{"compound": "Pd2OF3", "space_group": "Pm, no. 6", "method": "r2SCAN meta-GGA", "log moment slope with log volume": 0.18, "hydrostatic bulk modulus [GPa]": 90.5}
{"compound": "VW2B4", "space_group": "Immm, no. 71", "method": "r2SCAN meta-GGA", "log moment slope with log volume": 8.98, "hydrostatic bulk modulus [GPa]": 324}
{"compound": "Sr5P3", "space_group": "P63/mcm, no. 193", "method": "r2SCAN+rVV10", "log moment slope with log volume": -0.08, "hydrostatic bulk modulus [GPa]": 38.4}
{"compound": "Nb6MnFe", "space_group": "I4/mmm, no. 139", "method": "r2SCAN meta-GGA", "log moment slope with log volume": 2.66, "hydrostatic bulk modulus [GPa]": 142}
{"compound": "SnVO2", "space_group": "C2/m, no. 12", "method": "r2SCAN+U", "log moment slope with log volume": 0.18, "hydrostatic bulk modulus [GPa]": 136}
{"compound": "Hf2NbGa2", "space_group": "P4/mbm, no. 127", "method": "r2SCAN meta-GGA", "log moment slope with log volume": 11.0, "hydrostatic bulk modulus [GPa]": 136}
{"compound": "Ba4In3Sn", "space_group": "Pmm2, no. 25", "method": "r2SCAN meta-GGA", "log moment slope with log volume": 0.06, "hydrostatic bulk modulus [GPa]": 24.9}
{"compound": "FeRhCu2", "space_group": "I-4m2", "method": "r2SCAN meta-GGA", "log moment slope with log volume": 0.37, "hydrostatic bulk modulus [GPa]": 188}
{"compound": "Fe3Co2Ga3", "space_group": "R3m, no. 160", "method": "r2SCAN meta-GGA", "log moment slope with log volume": 0.87, "hydrostatic bulk modulus [GPa]": 159}
{"compound": "Sc4MnZn3", "space_group": "P4/mmm, no. 123", "method": "r2SCAN meta-GGA", "log moment slope with log volume": 0.51, "hydrostatic bulk modulus [GPa]": 75.2}
{"compound": "Gd3WO6(BO3)", "space_group": "P63, no. 173", "method": "r2SCAN meta-GGA", "log moment slope with log volume": 0.02, "hydrostatic bulk modulus [GPa]": 134}
{"compound": "ZrMnP", "space_group": "Pnma, no. 62", "method": "r2SCAN meta-GGA", "log moment slope with log volume": 1.89, "hydrostatic bulk modulus [GPa]": 155}
{"compound": "GaCrTe3", "space_group": "Pnma, no. 62", "method": "r2SCAN+rVV10", "log moment slope with log volume": 0.36, "hydrostatic bulk modulus [GPa]": 27.5}
{"compound": "Ni5Pd3", "space_group": "P4/mmm", "method": "r2SCAN meta-GGA", "log moment slope with log volume": 0.88, "hydrostatic bulk modulus [GPa]": 197}
{"compound": "Sc6InSn", "space_group": "P4/mmm, no. 123", "method": "r2SCAN meta-GGA", "log moment slope with log volume": 0.23, "hydrostatic bulk modulus [GPa]": 67.6}
{"compound": "CoNi3", "space_group": "P4/mmm", "method": "r2SCAN meta-GGA", "log moment slope with log volume": 0.62}
{"compound": "Mg5MnAu6", "space_group": "Immm, no. 71", "method": "r2SCAN meta-GGA", "log moment slope with log volume": 0.24, "hydrostatic bulk modulus [GPa]": 95.5}
{"compound": "EuPd3B", "space_group": "Pm-3m, no. 221", "method": "r2SCAN meta-GGA", "log moment slope with log volume": 0.01, "hydrostatic bulk modulus [GPa]": 130}
{"compound": "Y8Ni", "space_group": "P-62m, no. 189", "method": "r2SCAN meta-GGA", "log moment slope with log volume": 1.31, "hydrostatic bulk modulus [GPa]": 43.4}
{"compound": "Mg3HfAu4", "space_group": "P4/mmm", "method": "r2SCAN meta-GGA", "log moment slope with log volume": -2.02, "hydrostatic bulk modulus [GPa]": 99.3}
{"compound": "HfFeSn", "space_group": "P-62m", "method": "r2SCAN meta-GGA", "log moment slope with log volume": 2.18, "hydrostatic bulk modulus [GPa]": 122}
{"compound": "Mn2Ga3", "space_group": "P4/m, no. 83", "method": "r2SCAN meta-GGA", "log moment slope with log volume": 0.82, "hydrostatic bulk modulus [GPa]": 90.3}
{"compound": "Ca5Zn2Sb", "space_group": "I4/mcm, no. 140", "method": "r2SCAN meta-GGA", "log moment slope with log volume": 0.29, "hydrostatic bulk modulus [GPa]": 32.8}
{"compound": "FePt2Cu", "space_group": "I4/mmm, no. 139", "method": "r2SCAN meta-GGA", "log moment slope with log volume": 0.30, "hydrostatic bulk modulus [GPa]": 220}
{"compound": "LaV6Sn6", "space_group": "P6/mmm, no. 191", "method": "r2SCAN meta-GGA", "log moment slope with log volume": 2.33, "hydrostatic bulk modulus [GPa]": 78.0}
{"compound": "SrTi2F11", "space_group": "P-1", "method": "r2SCAN meta-GGA", "log moment slope with log volume": -0.06, "hydrostatic bulk modulus [GPa]": 26.7}
{"compound": "NiPt3", "space_group": "Pmmm, no. 47", "method": "r2SCAN meta-GGA", "log moment slope with log volume": 0.90, "hydrostatic bulk modulus [GPa]": 248}
{"compound": "CaMn7O12", "space_group": "Im-3", "method": "r2SCAN+U", "log moment slope with log volume": 0.34, "hydrostatic bulk modulus [GPa]": 199, "expt.": "CaMn7O12 (rhombohedral quadruple perovskite, R-3): bulk modulus 190 GPa (single crystal, 300 K, high-pressure single-crystal XRD)"}
{"compound": "MgTiZn2", "space_group": "P4/mmm, no. 123", "method": "r2SCAN meta-GGA", "log moment slope with log volume": 8.28, "hydrostatic bulk modulus [GPa]": 87.9}
{"compound": "YSc2Te", "space_group": "Cmcm, no. 63", "method": "r2SCAN+rVV10", "log moment slope with log volume": -0.69, "hydrostatic bulk modulus [GPa]": 67.8}
{"compound": "CaRhO3", "space_group": "Cmcm, no. 63", "method": "r2SCAN meta-GGA", "log moment slope with log volume": 0.06, "hydrostatic bulk modulus [GPa]": 172}
{"compound": "SrNi3Rh4O12", "space_group": "Im-3, no. 204", "method": "r2SCAN+U", "log moment slope with log volume": 1.23, "hydrostatic bulk modulus [GPa]": 214}